| Compound | Space group | Case | Method | Calculated energy band gap [eV] | measured |
|---|---|---|---|---|---|
| InBr3 | C2/m | - | vdW-DF-cx | 2.42 | - |
| cubic Rb3CsBr4 | Pm-3m | - | LDA | 4.11 | - |
| orthorhombic Au2ZnO4 | Fddd | - | HSE06 | 2.52 | - |
| monoclinic Hf3Ba5Sb2O15 | C2/m | - | HSE06 | 3.30 | - |
| tetragonal Li7SbS2 | I4_1md | - | PBE | 2.44 | - |
| CaC2-I | I4/mmm | at 15 GPa | r2SCAN | 0.87 | - |
| hexagonal Cd3KCs2As3 | P6_3/mcm | - | r2SCAN+rVV10 | 0.23 | - |
| B2 strontium sulphide | - | - | HSE06 | 2.72 | SrS (Fm-3m): band gap = 4.1 eV |
| cubic Sn2Ac2O7 | Fd-3m | - | an optimally tuned hybrid with spin-orbit coupling | 4.42 | - |
| NaInSnS4 | Pmma | - | r2SCAN | 1.86 | NaInSnS4 (hexagonal): band gap = 2.4 eV |
| TiAl3-type Ga3Nb | - | constrained to the NbAl3 lattice | PBEsol | 0.00 | - |
| trigonal YKSb4O12 | P-31m | - | r2SCAN | 3.75 | - |
| MgZnO2 | P-6m2 | +2% uniaxial strain along [1-100] | GW (G0W0@PBEsol) | 3.04 | Mg0.5Zn0.5O (alloy): band gap = 4.5 eV (film, metastable solid solution) |
| BN | F-43m | +1% biaxial strain in the (001) plane | GW (G0W0@PBE) | 5.78 | unstrained BN (zincblende, F-43m): band gap = 6.4 eV (300 K) |
| clinopyroxene MnNaGe2O6 | - | - | HSE06 | 2.77 | - |
| orthorhombic GaAu | Pnma | - | r2SCAN | 0.00 | band gap = 0 eV (B31, a metal, no gap) |
| trigonal Al3P2As | P3m1 | under uniaxial strain of -1% in the [0001] direction | HSE06@PBE | 2.23 | - |
| trigonal Mg2BaSb2 | P-3m1 | under an applied pressure of 4.5 GPa | GW (G0W0@PBE) | 1.23 | - |
| zinc-blende AlAs | F-43m | - | PBE0 | 2.77 | band gap = 2.16 eV (298 K) |
| hexagonal CuLi2RbS2 | P-6m2 | - | PBE | 0.00 | - |
| cubic SnCl4 (stannic chloride) | P-43m | - | HSE06 | 4.11 | - |
| trigonal Zr2ScC3 | P-3m1 | - | r2SCAN | 0.00 | - |
| beta-lithium antimonide | - | uniaxially strained by -2.25% along [111], zero transverse strain | PBEsol | 0.64 | unstrained Li3Sb (β, Fm-3m): band gap = 1.25 eV |
| Hf2SSe3 | - | two-dimensional crystal | MS2 | 0.83 | - |